{"formula": "V4CrIrSi2", "sg": "Pm", "xc": "r2SCAN", "cell volume per atom [Å^3/atom]": 12.6}
{"formula": "CuGaGe2P4", "sg": "I-4", "xc": "r2SCAN+rVV10", "lowest optical phonon frequency at Γ [cm⁻¹]": 108, "maximum phonon frequency ω_max at Γ (with NAC) [cm⁻¹]": 404}
{"formula": "BaGe2Cl6", "sg": "C2/m", "xc": "HSE06", "computed E_gap [eV]": 3.45}
{"formula": "NbTa2", "sg": "P-3m1", "case": "on the lattice of NbMo2", "xc": "r2SCAN", "in-plane ρ_0 × λ (⊥ c) [10⁻¹⁶ Ω m²]": 5.176, "ρ_0λ along c [10⁻¹⁶ Ω m²]": 5.306}
{"formula": "GdRuOs", "sg": "Imma", "xc": "r2SCAN", "mass per unit volume [g/cm³]": 13.71, "energy relative to the most stable decomposition products [meV/atom]": 14, "cohesive energy [eV atom⁻¹]": 6.38, "DOS at the Fermi level [per eV per atom]": 1.02}
{"formula": "GaAlPSb", "sg": "P3m1", "xc": "PET-OMAD-S (machine-learned potential)", "E_form [eV atom⁻¹]": -0.26}
{"formula": "rock-salt CsF", "sg": "Fm-3m", "xc": "PBE0@PBE", "computed E_gap [eV]": 8.27, "experiment": "band gap = 9.9 eV"}
{"formula": "MgIn2", "sg": "P-3m1", "xc": "r2SCAN", "ρ(300 K) [μΩ·cm]": 11.0}
{"formula": "TiP2", "sg": "P6/mmm", "xc": "PBEsol", "lowest zone-center optical phonon frequency (negative if imaginary) [cm⁻¹]": -53.43}
{"formula": "Si3B2O9", "sg": "C2", "xc": "r2SCAN+rVV10", "magnetization M [μ_B/atom]": 0.00}
{"formula": "zinc-blende cadmium monosulfide", "xc": "PET-OMAD-S (machine-learned potential)", "E_form [eV atom⁻¹]": -0.63, "experiment": "formation enthalpy = -147.6 kJ/mol (powder, 298 K, oxide melt drop solution calorimetry)"}
{"formula": "body-centered cubic elemental sodium", "case": "at 6 GPa", "xc": "PBEsol", "remark": "doubtful", "coefficient of linear expansion at 300 K averaged over the three principal axes [ppm/K]": 16.13, "Grüneisen parameter at 300 K": 0.804, "experiment": "Na (Im-3m) at ambient pressure: linear thermal expansion coefficient = 71 10⁻⁶/K (298 K, CRC Handbook value); Na (bcc, Im-3m) at ambient pressure: Grüneisen parameter = 1.2"}
{"formula": "PdTcBr6", "sg": "C2/m", "xc": "r2SCAN+rVV10", "max. atomic moment [μ_B]": 2.11, "μ_0M [T]": 0.00, "energy of the lowest non-ferromagnetic order relative to the ferromagnetic state [meV per magnetic atom]": -39.1}
{"formula": "(11-20)-oriented ordered Cd0.5Zn0.5O surface", "sg": "P3m1", "case": "3.4 Å film", "xc": "PBEsol+D3(BJ)", "surface IP [eV]": 5.93}
{"formula": "tetragonal BaNi2P4", "xc": "r2SCAN+rVV10", "computed E_gap [eV]": 0.00}
{"formula": "Cs2CaMgF6", "sg": "Fm-3m", "xc": "r2SCAN", "mass per unit volume [g/cm³]": 4.52, "energy relative to the most stable decomposition products [meV/atom]": 9, "cohesive energy [eV atom⁻¹]": 4.66}
{"formula": "Ti5FeSb2", "sg": "I4/mcm", "xc": "r2SCAN", "mass per unit volume [g/cm³]": 6.43, "cohesive energy [eV atom⁻¹]": 4.59, "DOS at the Fermi level [per eV per atom]": 0.92}
{"formula": "ordered Sc0.5Al0.5N", "sg": "P3m1", "case": "+2.4% biaxial strain in the (0001) plane, other dimensions held", "xc": "SevenNet-l3i5 (machine-learned potential)", "remark": "without LO-TO splitting", "maximum zone-center phonon frequency (no LO-TO splitting) [cm⁻¹]": 656}
{"formula": "KTlCl2", "sg": "Fm-3m", "xc": "r2SCAN+rVV10", "magnetization M [μ_B/atom]": 0.00}
{"formula": "Ti2CO2", "sg": "I-4m2", "xc": "PBE+D3(BJ)", "a [angstrom]": 3.274, "unit-cell edge length c [angstrom]": 11.71, "mass per unit volume [g/cm³]": 3.697, "average distance from each atom to its closest neighbor [angstrom]": 1.880}
{"formula": "SrHg2", "sg": "P6/mmm", "xc": "r2SCAN", "cell volume per atom [Å^3/atom]": 28.6, "experiment": "volume = 27.13 Å³/atom (diffraction)"}
{"formula": "K3SeS2", "sg": "P31m", "xc": "a fit to the RPA's screening (on r2SCAN's bands)", "screening wavenumber [Å⁻¹]": 1.19}
{"formula": "beryllium tungstate (BeWO4)", "sg": "F-43m", "xc": "PBEsol", "cell volume per atom [Å^3/atom]": 20.0}
{"formula": "PbScF7", "sg": "Imma", "xc": "r2SCAN", "cell volume per atom [Å^3/atom]": 17.5}
{"formula": "Pb", "sg": "Fm-3m", "xc": "rev-vdW-DF2", "cell volume per atom [Å^3/atom]": 33.6, "experiment": "volume = 30.33 Å³/atom (diffraction)"}
{"formula": "ScPuS3", "sg": "Pnma", "xc": "r2SCAN+rVV10", "magnetization M [μ_B/atom]": 1.00}
{"formula": "silver vanadium trioxide (AgVO3)", "sg": "R-3", "xc": "r2SCAN+U", "magnetization M [μ_B/atom]": 0.00}
{"formula": "NbNS", "sg": "Pmmn", "xc": "r2SCAN+D4", "energy relative to the most stable decomposition products [meV/atom]": 58}
{"formula": "ordered Sn0.125Si0.875", "sg": "P-4m2", "xc": "HSE06@PBE", "computed minimum direct energy gap [eV]": 0.851}
{"formula": "α-germanium(II) selenide", "sg": "Pnma", "case": "2D sheet, 3 layers", "xc": "HSE06", "computed E_gap [eV]": 1.36, "experiment": "GeSe (Pnma): band gap = 1.26 eV (nanostructure, 4 layers, diffuse reflectance)"}
{"formula": "FeGa2O4", "sg": "P21/m", "xc": "r2SCAN+U", "E_form [eV atom⁻¹]": -1.92}
{"formula": "Li3GaSn2", "sg": "I41/amd", "xc": "r2SCAN", "E_form [eV atom⁻¹]": -0.34}